Rb2InSbI6 [R3, #146] by r²SCAN+rVV10 → energy above the convex hull 83 meV per atom, cohesive energy E_c 2.51 eV/atom, ρ 4.30 g/cm³, formation enthalpy with spin-orbit coupling -0.912 eV/atom
Pd4ZnCuAl2 [Cmmm] by HISS → mean density of states in a window of roughly ±0.4 eV centred on E_F 0.275 states/eV per atom, isotropic shear modulus μ (Hill approximation) 42.80 GPa, VRH Young's modulus 118.1 GPa, highest phonon frequency at q = 0 for the cell used in the calculation 286.9 cm-1, mixing energy relative to Pd2CuAl and Pd2ZnAl in the I4/mmm structure 7.342 meV per atom, VRH Poisson's ratio 0.380
film of Ru4Si3(001) on LaRu2(110) by r²SCAN+rVV10 → work of separation 4.65 J/m², shortest film–substrate distance 2.40 Å, work function difference (film minus the substrate) 0.994 eV
Zn2Sn2As3P [C2], holes by HSE06 + spin-orbit coupling → maximum power factor per unit relaxation time (PF/τ) at 300 K 8.2 ×10¹⁰ W/(m K² s), maximum power factor per unit relaxation time (PF/τ) at 600 K 30 ×10¹⁰ W/(m K² s), maximum power factor per unit relaxation time (PF/τ) at 900 K 59 ×10¹⁰ W/(m K² s)
K4Pa3TaN8 [R-3m, #166] by DFT (r2SCAN) → ΔE(VB1–VB2) 0.00 eV
YLu2F3Br6 [C2/m, #12], +0.5% uniaxial deformation along [001] by HSE06+D3(BJ) → average volume per atom 27 Å^3/atom
marcasite-type cobalt ditelluride by DFT (r2SCAN) → density of states at the Fermi level 0.25 per eV per atom
scandium dioxide (ScO2) [C2/m, #12], at T = 600 K by DFT (r2SCAN) → phonon frequency below which 50% of the heat is carried for a grain size of 100 nm 174 cm-1, phonon frequency below which 90% of the heat is carried for a grain size of 100 nm 348 cm-1
Cs4InBi3 [P21/c, #14], NSP calculation by r²SCAN+rVV10 → E_form -0.5 eV/atom
BaCu9Sn4 [I4/mcm, #140] by DFT (r2SCAN) → ω_p 2.92 eV, r.m.s. Fermi speed 5.70 ×10⁵ m/s, electrical resistivity times electron MFP 33.8 ×10⁻¹⁶ Ω m², min. plasma freq. 2.44 eV, largest principal value of ω_p 3.14 eV, resistivity scaling figure of merit ρλ for the best axis 28.9 ×10⁻¹⁶ Ω m²
InAlPSb [R3m, #160], (0001) biaxial strain, ε = -2.4% by PET-MAD-S 1.6 (machine-learned potential) → average volume per atom 26 Å^3/atom
Sr2InHfO6 [P21/c, #14] by DFT (r2SCAN) → first moment of the normalized strontium partial phonon density of states 120 cm-1, first moment of the normalized indium partial phonon density of states 171 cm-1, first moment of the normalized hafnium partial phonon density of states 127 cm-1, first moment of the normalized oxygen partial phonon density of states 352 cm-1
LaIClF [R3m, #160] by r²SCAN+rVV10 → energy above the convex hull 23 meV per atom, cohesive energy E_c 5.03 eV/atom, ρ 4.83 g/cm³, formation enthalpy with spin-orbit coupling -3.057 eV/atom
YScAg2Sn2 [P3m1] by DFT (r2SCAN) → elastic constant C11 150 GPa, elastic constant C12 74.4 GPa, elastic constant C13 42.8 GPa, elastic constant C33 119 GPa, elastic constant C44 48.3 GPa, elastic constant C14 1.4 GPa
Sc2CoIr5B2 [P4/mbm, #127] by DFT (r2SCAN) → magnetization M 0.0 μB per atom; vs observed: saturation moment per atom = 0.12 μB (polycrystal, Faraday balance)
BaAg2GeF8 [P2/m, #10] by DFT (r2SCAN) → electric field gradient V_zz at Ge 2.34 ×10²¹ V/m², quadrupole asymmetry parameter for germanium 0.62, unsigned quadrupole coupling constant (QCC) of Ge 11.1 MHz, highest ν_NQR(Ge) 1.79 MHz